## Y2IrO6 (space group P42/mnm)
r²SCAN shifted to the HSE06 gap results
static index of refraction (electronic only): 2.48
electronic dielectric constant: 6.13
refractive index at 589 nm: 2.91
long-wavelength Δn: 0.093
birefringence at 589 nm: 0.226
photon energy hν at the 1 per micron onset of direct absorption: 1.89 eV

## luzonite-type In0.25Ga0.75P, Ni atom occupying a Ga lattice site
r²SCAN with HSE06 band edges results
number of unpaired electrons in the 0 charge state: 3
number of unpaired electrons in the -1 charge state: 2
number of unpaired electrons in the -2 charge state: 1

## BaScB2O6 (space group R-3)
SevenNet-0 (machine-learned potential) results
average volume per atom: 13.6 A^3/atom

## BaAu6In4 (space group P-6)
r2SCAN results
remark: metallic, and in good metals electrons carry most of the heat
Pugh's ductility index (B/G): 4.23
compressional wave velocity: 2.89 km s⁻¹
shear-wave speed c_s: 1.22 km s⁻¹
average elastic wave velocity v_m: 1.38 km s⁻¹
Debye temperature θ_D: 146 K
minimum lattice thermal conductivity: 0.37 W/mK

## FeCo (space group R-3m)
r2SCAN results
net magnetic moment μ: 2.37 μB/atom
lab value: Fe0.5Co0.5 (Pm-3m): saturation moment per atom = 2.42 μB (magnetization)

## CaGe4O9 (space group C2), calculated at 300 K
r2SCAN results
phonon frequency below which 50% of the heat is carried: 72 cm⁻¹
phonon frequency below which 90% of the heat is carried: 287 cm⁻¹

## YGe2NbO6 (space group Amm2)
r²SCAN+D3(BJ)-ATM results
hole conductivity effective mass (directional harmonic mean): 1.001 m_e

## La3Ni2In4 (space group C2/m)
r2SCAN results
5d-projected local density of states at the Fermi level per eV per lanthanum atom: 0.43
4f-projected local density of states at the Fermi level per eV per lanthanum atom: 0.070
3d-projected local density of states at the Fermi level per eV per nickel atom: 0.37
5s-projected local density of states at the Fermi level per eV per indium atom: 0.018
5p-projected local density of states at the Fermi level per eV per indium atom: 0.32

## ordered Mg0.2Cd0.8Te (space group R3m)
r²SCAN+rVV10 results
calculated E_g^dir (with SOC): 1.14 eV

## ZnScCrS4 (space group Imma)
r2SCAN results
DOS effective mass m_d* of the conduction band: 0.51 m_e
effective conduction band density of states (300 K): 9e+18 cm⁻³
spacing of the two lowest conduction bands in the spin channel of the CBM: 0.25 eV
effective mass of holes: 1.1 m_e
hole density-of-states effective mass: 3.0 m_e
N_v at 300 K: 1.3e+20 cm⁻³

## Y4AuGa12 (space group Im-3m)
r2SCAN results
interband part of Im ε(ω) at a photon energy of 3 eV: 15
interband part of Im ε(ω) at a photon energy of 5 eV: 7.5

## NaTaTeO6 (space group P-31c)
r²SCAN with spin–orbit coupling results
magnitude of the valence-band spin splitting: 0.00 meV
α (VB spin splitting): 0.00 eV Å
energy separation of the spin-split conduction bands: 0.00 meV
coefficient α of the linear-in-k spin splitting in the conduction band: 0.00 eV Å

## KH2C10O8S4 (space group P-1)
r2SCAN results
O 2p electron count per atom (filled states): 4.6
normalized first moment of the occupied O 2p projected density of states about E_F: -4.54 eV
S 3p electron count per atom (filled states): 3.5
normalized first moment of the occupied S 3p projected density of states about E_F: -5.03 eV

## AlPSe4 (space group P-42c)
r²SCAN+rVV10 results
incompressibility: 19 GPa

## Mg4PdAgAu2 (space group R-3m)
r2SCAN results
450 nm reflectance: 76 %
550 nm reflectance: 74 %
633 nm reflectance: 73 %
650 nm reflectance: 74 %

## Ti4AsPN2 (space group P-6m2)
r2SCAN results
optical dielectric constant (real part, 633 nm): 1.9
ε″(633 nm): 23